DFT results

stannite Cu2MnSnSe4 (I-42m) (+2% biaxial strain in the (001) plane) was studied in N12, where its average volume per atom equals 23.3 Å^3/atom.
Within r2SCAN, Co2TiIn (P4/mmm) is found to have an average volume per atom of 14.2 Å^3/atom.
Y6SnSi2Te3 (C2/m) was studied in r2SCAN+rVV10, where its average volume per atom equals 28.1 Å^3/atom.
Within SevenNet-l3i5 (machine-learned potential), MgTiIrPt (I-4m2) is found to have an average volume per atom of 15.3 Å^3/atom.
K3WS4 (I-43m) was studied in PBEsol, where its average volume per atom equals 27.6 Å^3/atom.
SbI2Cl (P-1) was studied in r2SCAN+rVV10, where its average volume per atom equals 38.6 Å^3/atom.
Ba3Pt4As4 (Immm) was studied in r2SCAN, where its average volume per atom equals 22.8 Å^3/atom.
NaTlF4 (P4/mmm) was studied in r2SCAN, where its average volume per atom equals 12.9 Å^3/atom.
Within HSE06, Ba5SrLa2In8 (I4/mmm) is found to have an average volume per atom of 36.1 Å^3/atom.
Within PET-OMat-S (machine-learned potential), spinel GeSi2N4 is found to have an average volume per atom of 9.0 Å^3/atom.
Within r2SCAN, PbTi3O7 (C2) is found to have an average volume per atom of 11.7 Å^3/atom.
Within PBEsol, CaLa2InS (P4/mmm) is found to have an average volume per atom of 31.2 Å^3/atom.
wurtzite LiBr (under 3 GPa pressure) was studied in r2SCAN, where its average volume per atom equals 22.6 Å^3/atom. As measured, LiBr (Fm-3m) at ambient pressure has a volume of 20.81 Å³/atom (diffraction).
Within r2SCAN, SrSnV2O8 (P-3m1) is found to have an average volume per atom of 15.4 Å^3/atom.
Within r2SCAN+D3(BJ), Xe (Fm-3m) is found to have an average volume per atom of 61.1 Å^3/atom.
Within r2SCAN, Mn2CuGa4 (I4/mmm) is found to have an average volume per atom of 15.0 Å^3/atom.